Calculated properties

| Crystal | Symmetry | Case | lab value | Method | Atomic volume [A^3/atom] |
|---|---|---|---|---|---|
| rutile tin(IV) oxide | P4$_2$/mnm | +0.5% uniaxial strain along [001] | unstrained SnO2 (P42/mnm): volume = 11.97 Å³/atom (diffraction) | rigid-ion Morse (force field) | 12.0 |
| ilmenite-type lithium metaniobate | - | - | volume = 11.26 Å³/atom (diffraction) | GGA-PBE | 11.5 |